| Compound | Symmetry | System | Method | Remark | Result | experimental value |
|---|---|---|---|---|---|---|
| rhombohedral Cd4BeS4Se | R3m | - | HSE06 | - | density 4.633 g/cm³; mean distance to the nearest neighbour 2.421 Å; lattice constant a 4.049 Å; lattice constant c 50.43 Å; mean distance from the Be site to its 4 nearest neighbours 2.318 Å | - |
| trigonal CdZnSnSb2Te | P3m1 | - | r²SCAN+rVV10 | - | density 5.73 g/cm³; energy above competing phases 43 meV/atom; cohesive energy 2.61 eV/atom; states at Fermi level 0.07 per eV per atom | - |
| orthorhombic Y12Cu5Bi | Immm | - | r²SCAN | - | density 5.59 g/cm³ | - |
| CaNiB | P4/nmm | no spin | r²SCAN | - | density 3.62 g/cm³; cohesive energy 4.58 eV/atom; states at Fermi level 0.767 per eV per atom | - |
| cubic BaSrZnAg | F-43m | - | r²SCAN | - | density 5.196 g/cm³; mean distance to the nearest neighbour 3.457 Å; lattice constant a 7.984 Å; mean distance from the Zn site to its 8 nearest neighbours 3.457 Å | - |
| rhombohedral KYTe2 | R-3m | - | r²SCAN+rVV10 | - | density 4.55 g/cm³; energy above competing phases -161 meV/atom; cohesive energy 4.23 eV/atom | - |
| a-Si0.42La0.35Al0.23O1.37N0.22 | - | - | a learned potential | - | density 4.156 g/cm³; number density 70.898 atoms/nm³; mean coordination of the cations 5.146 | - |
| Sr4PbSeI2 | P2/m | - | r²SCAN | - | density 4.759 g/cm³; mean distance to the nearest neighbour 3.284 Å; lattice constant a 8.155 Å; lattice constant b 4.799 Å; lattice constant c 8.409 Å; β of the conventional cell 109.3 ° | - |
| monoclinic BaSrIn2Se5 | Cc | - | r²SCAN | - | density 4.75 g/cm³; energy above competing phases 91 meV/atom; cohesive energy 3.79 eV/atom | - |
| triclinic Cs24Cr7O24(AsO4) | P1 | - | r²SCAN | - | density 4.78 g/cm³; energy above competing phases 40 meV/atom; cohesive energy 3.92 eV/atom | - |
| orthorhombic InGaN2 | Pna21 | - | r²SCAN | - | density 6.63 g/cm³; energy above competing phases 16 meV/atom; cohesive energy 4.06 eV/atom | - |
| hexagonal SrPtGa | P-6m2 | - | r²SCAN | - | density 8.019 g/cm³; mean distance to the nearest neighbour 2.779 Å; lattice constant a 4.301 Å; lattice constant c 4.556 Å; mean distance from the Ga site to its 3 nearest neighbours 2.483 Å | - |
| tetragonal MnNi6Be3Si2 | P4/nmm | - | revTPSS | - | density 6.84 g/cm³; states at Fermi level 0.52 per eV per atom | - |
| cubic Ti4CO3 | Pm-3m | - | r²SCAN | - | density 5.33 g/cm³; energy above competing phases 176 meV/atom; cohesive energy 6.56 eV/atom; states at Fermi level 0.59 per eV per atom | - |
| a-S40Si10Te50 | - | - | r²SCAN+rVV10 | a learned potential made the glass | density 4.20 g/cm³ | - |
| Ag2VF8 | C2/m | - | r²SCAN+rVV10 | - | density 4.77 g/cm³ | - |
| hexagonal BaCaBO3F | P-6 | - | r²SCAN | - | density 4.072 g/cm³; mean distance to the nearest neighbour 1.808 Å; lattice constant a 5.236 Å; lattice constant c 4.384 Å; mean distance from the Ca site to its 5 nearest neighbours 2.309 Å | - |
| orthorhombic Mn5As4 | Cmc21 | - | r²SCAN | - | density 6.13 g/cm³; cohesive energy 3.48 eV/atom; states at Fermi level 0.35 per eV per atom | - |
| rhombohedral Na3Nd5Se8 | R-3m | - | r²SCAN | - | density 5.52 g/cm³; energy above competing phases 5 meV/atom; states at Fermi level 0.26 per eV per atom | - |
| hexagonal Na2MgSn | P63/mmc | - | r²SCAN | - | density 2.85 g/cm³; energy above competing phases -39 meV/atom; cohesive energy 2.07 eV/atom | - |
| monoclinic KTi6O12 | C2/m | - | r²SCAN | - | density 3.69 g/cm³; energy above competing phases 6 meV/atom; cohesive energy 6.55 eV/atom; states at Fermi level 0.37 per eV per atom | - |
| O3-sodium cobalt oxide | - | - | PBEsol | - | density 5.099 g/cm³; mean distance to the nearest neighbour 2.023 Å; lattice constant a 2.891 Å; lattice constant c 15.38 Å; mean distance from the Co site to its 6 nearest neighbours 1.925 Å | a = 2.886, c = 15.587 Å (O3-type layered, 300 K, hexagonal setting, synchrotron powder XRD) |
| tetragonal CaAu2Sn2 | I4/mmm | - | r²SCAN | - | density 9.056 g/cm³; mean distance to the nearest neighbour 2.906 Å; lattice constant a 4.689 Å; lattice constant c 11.20 Å; mean distance from the Sn site to its 5 nearest neighbours 2.745 Å | - |
| cubic PdSi64 | P-43m | - | r²SCAN | - | density 2.43 g/cm³; energy above competing phases 27 meV/atom; cohesive energy 4.65 eV/atom | - |